[DFT-r2SCAN] Sc4HfN5(110) in I4/mmm: WF = 2.29 eV
[DFT-r2SCAN] Ni6ZnGa8(11-23) in R-3, no spin: WF = 4.52 eV
[DFT-r2SCAN] MgIrP(010) in P21/c, 7.7 Å film: WF = 4.31 eV
[DFT-PBEsol] CsCl-type RhIn(211) in Pm-3m: WF = 4.55 eV
[DFT-HSE06] Ti2TaGe(110) in P4/mmm, 9.4 Å film: WF = 4.59 eV
[DFT-r2SCAN] C49-TiSi2(150): WF = 4.46 eV [measured: TiSi2 (Fddd): work function 4.53 eV (photoemission in ultrahigh vacuum)]
[DFT-HSE06] Sc2Pd2Ga in Immm, (100) surface, 4.3 Å film: WF = 4.06 eV
[DFT-HSE06] Sr3InAlSi2(100) in Imm2, 8.5 Å film: WF = 3.23 eV
[DFT-r2SCAN] Pt8Zn in I4/mmm, (211) surface: WF = 5.15 eV
[DFT-r2SCAN] BaMg2Pt2 in I4/mmm, (101) surface, ending in Mg over Pt: WF = 3.67 eV
[DFT-r2SCAN] Ta3IrAl2(22-41) in P6/mmm: WF = 4.19 eV
[MS1] IrPt2S6 in C2/m, 2D slab, 1 layer: WF = 6.14 eV
[DFT-PBEsol] Y2ScRh3 in Cmmm, (100) surface, 9.4 Å film: WF = 3.76 eV
[HISS] Co3PdNi6 in P21/m, (010) surface, 3.5 Å film (remark: doubtful): WF = 4.50 eV
[DFT-r2SCAN] NbSiAs(001) in P4/nmm: WF = 5.16 eV
[DFT-r2SCAN] MgV6O15(100) in Cm, outermost layer O, subsurface O and O: WF = 6.40 eV
[DFT-r2SCAN] Y3CoSi3(20-1) in C2/m, outermost layer Y, subsurface Y and YSi: WF = 2.51 eV
[DFT-PBEsol] HfTi2Al4(101) in I4/mmm, 16.6 Å film: WF = 4.46 eV
[r2SCAN+rVV10] Ir3GeTe in P4/nmm, (001) surface: WF = 4.09 eV
[DFT-r2SCAN] Th3Cd2C(010) in Cmmm: WF = 3.98 eV
[DFT-r2SCAN] Ta4PtZn2(201) in Cmmm: WF = 4.29 eV
[DFT-r2SCAN] IrGe2(001) in C2/m, outermost layer Ge, subsurface Ir: WF = 4.95 eV
[DFT-r2SCAN] Ti4GaC2(001) in Cmcm, outermost layer Ti, subsurface C: WF = 3.08 eV
[DFT-r2SCAN] Pt2CuZn(101) in I4/mmm, outermost layer Zn, subsurface Pt: WF = 4.45 eV
[DFT-r2SCAN] MnIrGa2(101) in I4/mmm: WF = 3.85 eV
[DFT-r2SCAN] Cu3Zn(110) in Pm-3m, outermost layer a half layer of Cu, subsurface CuZn: WF = 4.50 eV
[DFT-HSE06] MnPt7Si2(100) in I4/mmm, 5.9 Å film (remark: not the ground state): WF = 5.12 eV
[DFT-r2SCAN] ordered IrGe0.75Si0.25(100) in Pm, outermost layer a half layer of Ge, subsurface Ge, 2 Ir and Si: WF = 4.57 eV
[r2SCAN+rVV10] Zr5Ni2(100) in C2/c, 7.6 Å film: WF = 3.01 eV
[DFT-r2SCAN] Y2RuIrGa(110) in Imm2, outermost layer Ga, subsurface Y: WF = 3.53 eV
[DFT-r2SCAN] CaW2O6(100) in Pmn21, outermost layer a half layer of CaO2, subsurface 2 O: WF = 2.97 eV
[DFT-r2SCAN] HoIr2(111) in Fd-3m, outermost layer Ir, subsurface Ho: WF = 3.48 eV